Computed values

Formula; Space group; System; Theory; Remark; Result; experiment
C6H4N2O10Zn; C2/c; -; r2SCAN+rVV10 shifted to the HSE06 gap; -; "direct absorption onset at α = 1 μm⁻¹ 3.09 eV; computed offset of the absorption onset above the band gap 0.01 eV; direct absorption onset at α = 10 μm⁻¹ 3.26 eV; coefficient of direct absorption for 589 nm light 0.00 per μm; η_max of an ideal 0.5 μm thick solar cell (direct transitions only) 3.5 %"; -
SrTeCl6; #148; -; r2SCAN+rVV10 shifted to the HSE06 gap; -; "long-wavelength index of refraction 2.06; high-frequency dielectric constant 4.26; index of refraction n for 589 nm light 2.18; optical anisotropy Δn in the long-wavelength limit 0.016; birefringence (λ = 589 nm) 0.018; Abbe number 12"; -
IrSc6Ge2; #189; -; DFT-r2SCAN; -; "plasma frequency 1.87 eV; RMS Fermi velocity 2.01 ×10⁵ m/s; ρ·λ 31.9 ×10⁻¹⁶ Ω m²; lowest Drude plasma frequency 1.45 eV; ħω_p (max) 2.50 eV; ρ × λ (best axis) 19.2 ×10⁻¹⁶ Ω m²"; -
φ-AgIn2; I4/mcm; +1% uniaxial strain along [110]; DFT-HSE06; -; mean atomic volume 23 A^3/atom; unstrained AgIn2 (I4/mcm): volume = 22.17 Å³/atom (diffraction)
Mg14SiBi; #187; -; DFT-r2SCAN; -; "3p orbital population per Si atom (occupied states) 4.0; Si 3p-band center vs. EF (occupied states) -2.71 eV; 6s orbital population per Bi atom (occupied states) 1.9; Bi 6s-band center vs. EF (occupied states) -11.52 eV; 6p orbital population per Bi atom (occupied states) 4.6; Bi 6p-band center vs. EF (occupied states) -3.44 eV"; -
C10H8CuN2O6PV; #2; -; r2SCAN+rVV10 shifted to the HSE06 gap; -; "long-wavelength index of refraction 1.82; high-frequency dielectric constant 3.32; index of refraction n for 589 nm light 1.87; optical anisotropy Δn in the long-wavelength limit 0.339; birefringence (λ = 589 nm) 0.381; Abbe number 24"; -
(111) Al2NiFe surface; #123; -; DFT-r2SCAN; -; surface energy per unit area 2.1 J/m²; -
BiTeSe; #12; -; HSE06 with spin–orbit coupling; -; "electrical conductivity per relaxation time σ/τ of the undoped material in its most conductive direction at 300 K 0.0041 ×10¹⁸ per Ω m s; electrical conductivity per relaxation time σ/τ of the undoped material in its most conductive direction at 600 K 0.34 ×10¹⁸ per Ω m s; electrical conductivity per relaxation time σ/τ of the undoped material in its most conductive direction at 900 K 2.0 ×10¹⁸ per Ω m s; undoped electrical conductivity normalised by relaxation time τ (second principal axis, 300 K) 0.0024 ×10¹⁸ per Ω m s; undoped electrical conductivity normalised by relaxation time τ (second principal axis, 600 K) 0.23 ×10¹⁸ per Ω m s; undoped electrical conductivity normalised by relaxation time τ (second principal axis, 900 K) 1.4 ×10¹⁸ per Ω m s"; -
MoCs2F7; #15; -; r2SCAN+U; -; E_f -2.9 eV atom⁻¹; -
MoZr6Te2; #189; -; DFT-r2SCAN; -; "shear elastic modulus 51.6 GPa; elastic modulus (E) 134 GPa; Poisson coefficient 0.30; ρ_calc 7.54 g cm⁻³; hydrostatic bulk modulus 113 GPa; A^U 0.20"; -
GaAuHf4N2; #187; -; DFT-PBEsol; without LO-TO splitting; top zone-centre optical mode 537 cm-1; -
PuFeLiO6; #102; -; DFT-r2SCAN; -; "electron DOS mass mde 27 mₑ; effective density of states in the conduction band at 300 K 3.4e+21 per cm³; energy separation to the next conduction band of the same spin 0.00 eV; mh 16 mₑ; density of states effective mass of holes 19 mₑ; valence-band effective DOS at 300 K 2.2e+21 per cm³"; -